crystal	space group	system	method	remark	result	experimental value
Li₃Fe₄CrO₈	C2/m	-	r2SCAN+U	-	hole mass (at 3° from a) 1.1 m_e; hole mass (along b) 3.5 m_e; hole mass (at 3° from the normal to the ab plane) 14 m_e	-
MnSiO₃	Pbcn	at 600 K	r2SCAN+U	-	cubic forces at classical thermal displacements percent of harmonic 20; four phonon percent of heat carrying phonons scattering 26; tunnelling percent of conductivity 56	-
Cr₅B₃	I4/mcm	at 600 K	r2SCAN	metallic, and in good metals electrons carry most of the heat; the lattice part leaves out scattering by electrons, so may be too high	lattice thermal conductivity 24 W/(m K); isotopically pure lattice thermal conductivity 25 W/(m K); lattice thermal conductivity in 100 nm grains 14 W/(m K); lattice thermal diffusivity 5.7 mm²/s; isochoric heat capacity 4.21 MJ/(m³ K); heat capacity weighted anharmonic linewidth percent of frequency 0.80	-
Na₃Ce₂MnS₆	C2/m	-	r2SCAN	-	site moments (Ce) 0.59 μB; site moments (Mn) 4.44 μB	-
Na2Sn(C2O4)2	C2/c	-	r2SCAN	-	electron Frohlich coupling 10.8; mean longitudinal polar phonon 37 meV	-
ordered SrSb₀.₅As₂.₅	Cm	-	r2SCAN	-	density 5.105 g/cm³; mean distance to the nearest neighbour 2.651 Å; lattice constant a 12.16 Å; lattice constant b 8.025 Å; lattice constant c 4.866 Å; β of the conventional cell 113.0 °	-
chalcopyrite BeSnN₂	-	-	r2SCAN	signs depend on the cell's orientation	second-harmonic coefficient (d14) 1.42 pm/V	-
Ca₂₄Mg₇PtO₃₂	C2/m	(100) surface	r2SCAN	-	surface energy 0.74 J/m²	-
Pr₃IrO₇	Cmcm	-	r2SCAN	4f levels left out	calculated band gap 0.24 eV	optical gap 0.5 eV (roughly, at room temperature, from the optical conductivity, on a single crystal)
In₂Se₃	Cc	-	r2SCAN and r2SCAN+rVV10	signs depend on the cell's orientation	electrons' part of the Pockels coefficient (r33) -7.91 pm/V; electrons' part of the Pockels coefficient (r23) 3.12 pm/V; electrons' part of the Pockels coefficient (r21) -4.17 pm/V; electrons' part of the Pockels coefficient (r62) -4.10 pm/V; electrons' part of the Pockels coefficient (r42) 2.93 pm/V; electrons' part of the Pockels coefficient (r13) 2.16 pm/V	-
TaNbGe	Fmmm	-	r2SCAN	-	electrons per atom (filled shells, Ta 5d) 4.0; band centre from the Fermi level (filled shells, Ta 5d) -2.45 eV; electrons per atom (filled shells, Nb 4d) 4.3; band centre from the Fermi level (filled shells, Nb 4d) -2.41 eV; electrons per atom (filled shells, Ge 4s) 1.2; band centre from the Fermi level (filled shells, Ge 4s) -10.12 eV	-
non-crystalline Hf₀.₇₈Zr₀.₁₇Al₀.₀₅O₁.₀₅N₀.₆₁₇	-	-	r2SCAN+rVV10	a learned potential made the glass	density 9.019 g/cm³; Young's modulus 166.380 GPa; mean coordination of the cations 6.005; mean bond length 2.124 Å; formation energy -2.919 eV/atom	-